Computed values

Co2 Pd1 Pt1 [P4/nmm, no. 129]; LDA; mean atomic volume: 12.4 Å³ per atom
La4SnO4Cl2 [I4/mmm]; r²SCAN+rVV10; mean atomic volume: 21.3 Å³ per atom
Ni1 Sb4 Sr3 Zn2 [P-1, no. 2]; r²SCAN; mean atomic volume: 28.1 Å³ per atom
Mg5 S3 Se2 [Cm, no. 8], biaxial ε∥ = -2.4%, (001) plane; LDA; mean atomic volume: 22.8 Å³ per atom
Be2 Hg2 Mg1 Se5 [I-4m2, no. 119]; r²SCAN; mean atomic volume: 23.5 Å³ per atom
hydrogen trititanate (Ti3O5(OH)2) [C2/m, no. 12]; GGA-PBEsol; mean atomic volume: 11.5 Å³ per atom; vs measured: volume 11.31 Å³/atom (300 K, diffraction)
rock-salt MgSe [Fm-3m]; HSE06+D3; mean atomic volume: 19.4 Å³ per atom
B6 Ba7 O18 Zr1 [R-3, no. 148]; r²SCAN; mean atomic volume: 15.1 Å³ per atom
monoclinic lithium metavanadate; r²SCAN; mean atomic volume: 11.6 Å³ per atom
In1 Sr4 Zn3 [Pmm2, no. 25]; r²SCAN; mean atomic volume: 32.5 Å³ per atom
B1 rubidium fluoride, uniaxially strained by +1% along [110]; PET-OMat-S+D3(BJ) (machine-learned potential); mean atomic volume: 22.8 Å³ per atom; vs measured: unstrained RbF (Fm-3m): volume 22.43 Å³/atom (diffraction)
Ce1 Li2 Se4 Tm1 [P2/m, no. 10]; r²SCAN; mean atomic volume: 23.9 Å³ per atom
Ca1 Ge6 Mn4 [I-42m, no. 121]; r²SCAN; mean atomic volume: 17.5 Å³ per atom
Br4 In2 Pb1 [C2/m, no. 12]; r²SCAN+rVV10; mean atomic volume: 32.8 Å³ per atom
α-quartz SiO2 [P3121]; LDA; mean atomic volume: 11.4 Å³ per atom; vs measured: volume 12.57 Å³/atom (diffraction)
C12H12O4 [C2/m, no. 12], 1.5 GPa; r²SCAN+D3(BJ); mean atomic volume: 7.9 Å³ per atom; vs measured: C12H12O4 (C2/m) at ambient pressure: volume 9.20 Å³/atom (293 K, diffraction)
Cl2 Er2 P1 [P-3m1, no. 164]; r²SCAN+D4; mean atomic volume: 24.2 Å³ per atom
C2 Ce1 Pa1 [R-3m, no. 166]; HSE; mean atomic volume: 17.7 Å³ per atom
C11H11ClN2O2S [P-1, no. 2]; r²SCAN+rVV10; mean atomic volume: 10.2 Å³ per atom
RbHgIF2 [P21/m]; r²SCAN+rVV10; mean atomic volume: 26.9 Å³ per atom
Ag1 Na1 Te1 [Cmme, no. 67]; MACE-MPA-0 (machine-learned potential) (remark: doubtful: it relaxed to a cell whose proportions differ from the given one's by over 8%); mean atomic volume: 34.0 Å³ per atom
Au1 Fe2 Ir1 [C2/m, no. 12]; PET-OMat-S (machine-learned potential); mean atomic volume: 14.2 Å³ per atom
Fe2 Ti1 Zn1 [P4/mmm, no. 123]; r²SCAN; mean atomic volume: 13.0 Å³ per atom
Cr1 Ni1 [Pmma, no. 51]; SevenNet-l3i5 (machine-learned potential); mean atomic volume: 11.0 Å³ per atom
Mn1 Nb1 O6 P2 [P-1, no. 2]; r²SCAN+U+rVV10; mean atomic volume: 12.3 Å³ per atom
C14 Mg2Lu; GGA-PBEsol; mean atomic volume: 24.2 Å³ per atom
SrCuAs [P63/mmc]; r²SCAN; mean atomic volume: 22.3 Å³ per atom
F8 Fr5 Rb3 [R-3m, no. 166]; r²SCAN; mean atomic volume: 26.7 Å³ per atom
Si1 W1 [P4/nmm, no. 129]; r²SCAN; mean atomic volume: 14.0 Å³ per atom
C12H11ClN2O8 [C2/c, no. 15]; r²SCAN+rVV10; mean atomic volume: 9.8 Å³ per atom
AlCu7 [P2/m]; GGA-PBEsol; mean atomic volume: 11.7 Å³ per atom
Fe2 Pd9 Ta1 [P4/mmm, no. 123]; r²SCAN; mean atomic volume: 14.7 Å³ per atom